{"formula": "Bi3SbSe3Te3", "sg": "Pm", "case": "sheet, 2 layers", "xc": "PET-MAD-S 1.6+D3(BJ) (machine-learned potential)", "cleavage energy Ecl [J/m2]": 0.34}
{"formula": "PdSiSe", "sg": "Pca21, no. 29", "xc": "r²SCAN", "high-frequency dielectric constant ε∞": 21.63}
{"formula": "Al2InNAs2", "sg": "I-4m2, no. 119", "xc": "PBE", "bulk modulus [GPa]": 80}
{"formula": "CsAsF4", "sg": "Cc, no. 9", "xc": "r²SCAN", "ρ [g/cm^3]": 3.92, "energy above the convex hull of competing phases [meV/atom]": 9, "E_coh per atom [eV/atom]": 3.75}
{"formula": "wurtzite MgSe", "sg": "P63mc", "case": "at 6 GPa", "xc": "PBEsol", "volumetric strain [%]": -9.696}
{"formula": "Mo2TaCN2", "sg": "P-6m2, no. 187", "xc": "PET-MAD-S 1.6 (machine-learned potential)", "elastic stiffness constant C44 [GPa]": 143.6, "Poisson's ratio (Voigt–Reuss–Hill average)": 0.263, "speed of sound (longitudinal, polycrystalline) [km/s]": 6.774, "aggregate shear-wave velocity VS [km/s]": 3.840, "Debye temperature from elastic wave velocities [K]": 581.0}
{"formula": "BiTeF", "sg": "P63mc, no. 186", "xc": "r2SCAN+rVV10", "net magnetization [Bohr magnetons per atom]": 0.00}
{"formula": "cubic SnMg2", "case": "at p = 1.5 GPa", "xc": "PET-OMAD-S (machine-learned potential)", "speed of sound (longitudinal, polycrystalline) [km/s]": 4.526, "aggregate shear-wave velocity VS [km/s]": 2.484, "Debye temperature from elastic wave velocities [K]": 283.2, "experimental value": "SnMg2 (Fm-3m) at ambient pressure: Debye temperature 340 K (from elastic constants, from measured elastic constants)"}
{"formula": "karrooite (Ti2MgO5)", "sg": "Cmcm, no. 63", "xc": "r²SCAN", "ρ [g/cm^3]": 3.66, "energy above the convex hull of competing phases [meV/atom]": -2, "E_coh per atom [eV/atom]": 6.44, "experimental value": "density 3.58 g/cm³"}
{"formula": "LaKS2", "sg": "R-3m, no. 166", "xc": "LDA", "remark": "without LO-TO splitting", "highest-frequency Γ mode without LO–TO splitting [cm-1]": 246}
{"formula": "Rb2MoBr6", "sg": "I4/mmm", "xc": "r²SCAN", "ρ [g/cm^3]": 4.15, "energy above the convex hull of competing phases [meV/atom]": -48, "E_coh per atom [eV/atom]": 3.02}
{"formula": "Rb2TeI2Cl4", "sg": "C2/m, no. 12", "xc": "r²SCAN", "cell volume per atom [A^3/atom]": 36.5}
{"formula": "AuZr2H2", "sg": "I4/mmm, no. 139", "xc": "r²SCAN", "net magnetization [Bohr magnetons per atom]": 0.00}
{"formula": "BaAg3(PO4)2", "sg": "P-1", "xc": "r²SCAN", "remark": "the magnetic order is undecided", "net magnetization [Bohr magnetons per atom]": 0.00}
{"formula": "SnTi2SrO6", "sg": "R32, no. 155", "xc": "HSE06", "calculated bandgap energy [eV]": 2.26}
{"formula": "BiSbSTe2", "sg": "R3m, no. 160", "case": "isolated sheet, 2-layer", "xc": "PBE+D3(BJ)", "cleavage energy Ecl [J/m2]": 0.45}